compound	symmetry	experimental value	functional	result
LuYF6	No. 174	-	HSE06	calculated minimum vertical gap between the valence and conduction bands 10.70 eV
Zn2BeO3	Cmc21	-	HSE06	calculated minimum vertical gap between the valence and conduction bands 3.94 eV; calculated density 5.26 g/cm^3; formation energy with respect to competing phases 28 meV/atom
SrZn2As2	No. 164	-	HSE06	calculated minimum vertical gap between the valence and conduction bands 1.11 eV; calculated density 5.40 g/cm^3
Ba2SrI6	No. 71	-	HSE06	calculated minimum vertical gap between the valence and conduction bands 4.27 eV
CaMnO2	R-3m	-	r²SCAN	calculated minimum vertical gap between the valence and conduction bands 2.69 eV
HfAl4C4	P-3m1	-	HSE06	calculated minimum vertical gap between the valence and conduction bands 1.35 eV
Sr2SnTe3	Immm	-	r²SCAN	calculated minimum vertical gap between the valence and conduction bands 1.45 eV; calculated band gap with SOC 1.33 eV
Sc(SCN)2Cl	C2/m	-	r²SCAN+D4	calculated minimum vertical gap between the valence and conduction bands 2.48 eV
Co2CrBr6	Pnnm	-	r²SCAN+U+rVV10	calculated minimum vertical gap between the valence and conduction bands 1.09 eV
YMnPO	No. 129	-	r²SCAN+rVV10	calculated minimum vertical gap between the valence and conduction bands 1.19 eV
Na2ZnS2	No. 72	-	HSE06	calculated minimum vertical gap between the valence and conduction bands 3.49 eV; calculated density 2.74 g/cm^3; formation energy with respect to competing phases 8 meV/atom
ordered Zn2NI0.5Cl0.5	No. 7	-	PBE	calculated minimum vertical gap between the valence and conduction bands 1.75 eV
alpha-GaAsO4	No. 152	density = 4.2 g/cm³ (hexagonal)	HSE06	calculated minimum vertical gap between the valence and conduction bands 5.54 eV; calculated density 4.03 g/cm^3; formation energy with respect to competing phases -87 meV/atom
LaWN3	No. 12	LaWN3 (R3c): smallest direct gap = 2.2 eV (powder)	HSE06	calculated minimum vertical gap between the valence and conduction bands 2.82 eV
barium monoferrite (BaFe2S4)	No. 87	-	HSE06	calculated minimum vertical gap between the valence and conduction bands 2.66 eV
RaTe2O5	P212121	-	r²SCAN	calculated minimum vertical gap between the valence and conduction bands 3.77 eV